SnSi$_{3}$ (Pmma, No. 51) was studied in SCAN, where its calculated band gap E$_{g}$ equals 0.00 eV.

Within r2SCAN meta-GGA, Rh2O3(II)-type Al$_{2}$O$_{3}$ is found to have a net spin moment of 0.00 μ_B/atom.

Within r2SCAN meta-GGA, AlCa$_{2}$Ge$_{2}$ (P4/mbm, No. 127) is found to have an E$_{form}$ of -0.57 eV per atom.

Al5CuMoW (P4/mmm) was studied in MACE-MPA-0 (machine-learned potential), where its Voigt–Reuss–Hill shear modulus equals 76.83 GPa, its E$_{VRH}$ equals 200.7 GPa, its elastic constant C$_{11}$ equals 219.5 GPa, its elastic constant C$_{12}$ equals 186.3 GPa, its elastic constant C$_{13}$ equals 98.88 GPa and its elastic constant C$_{33}$ equals 346.3 GPa.

rocksaline MoMgN$_{2}$ (+1% biaxial strain in the (0001) plane) was studied in DFT (PBEsol), where its strain-induced change in total energy equals 3.934 meV atom⁻¹ and its avg. in-plane stress (+ = tension) equals 6.730 GPa.

Ag$_{2}$SrSe$_{2}$ (P$\bar{3}$m1, No. 164) was studied in HSE06 hybrid DFT, where its calculated minimum vertical gap between the valence and conduction bands equals 1.50 eV.

Hg$_{3}$CuMg$_{5}$ (P6$_{3}$/mcm, No. 193) was studied in r2SCAN meta-GGA, where its mass density equals 7.41 g/cm3, its energy relative to the most stable decomposition products equals 49 meV atom⁻¹, its cohesive energy per atom equals 1.70 eV per atom and its density of states at the Fermi energy equals 0.31 per eV per atom.

Within r2SCAN meta-GGA, Pb$_{2}$Na$_{2}$O$_{3}$ (I2$_{1}$3, No. 199) is found to have an E$_{form}$ of -1.36 eV per atom.

MoNbN$_{2}$ (P6$_{3}$/mmc, No. 194) was studied in BLYP, where its average DOS within approximately ±0.2 eV of the Fermi level equals 0.314 states/eV per atom.

Measurements on NaF (Fm-3m) find a volume of 12.44 Å³/atom (303 K, diffraction). Within DFT-LDA, rock-salt NaF (Fm-3m) is found to have a mean atomic volume of 11.6 Å3/atom.

Within r2SCAN+rVV10, Rh$_{2}$TlSbO$_{6}$ (R$\bar{3}$, No. 148) is found to have a mass density of 6.53 g/cm3 and a cohesive energy per atom of 4.54 eV per atom.

PdBaPo (P6$_{3}$/mmc, No. 194) was studied in r2SCAN meta-GGA, where its calculated band gap E$_{g}$ equals 0.00 eV.

Within r2SCAN+rVV10, AlCdF$_{5}$ (Immm, No. 71) is found to have a lowest zone-center optical phonon frequency of -45 cm⁻¹ and a maximum zone-center phonon frequency with LO-TO splitting of 790 cm⁻¹.

When RuSi (Pm-3m) is measured, a = 2.9 Å (α, CsCl type) and the density is 8.5 g/cm³ (β, B2). CsCl-type RuSi (Pm$\bar{3}$m, No. 221) was studied in DFT (PBEsol), where its lattice parameter a equals 2.910 Å, its mass density equals 8.703 g/cm3 and its mean distance to the closest neighbouring atom equals 2.520 Å.

Al$_{3}$TiCo (P3m1, No. 156) was studied in revPBE (remark: doubtful: it includes the strain energy of another functional's geometry), where its E$_{form}$ equals -0.26 eV per atom.

VTiO$_{3}$ (R$\bar{3}$, No. 148) was studied in r2SCAN+rVV10, where its largest atomic magnetic moment equals 1.84 μB, its magnetisation μ$_{0M}$ equals 0.00 T and its energy by which FM order is favored over the best competing order equals -296 meV per magnetic atom.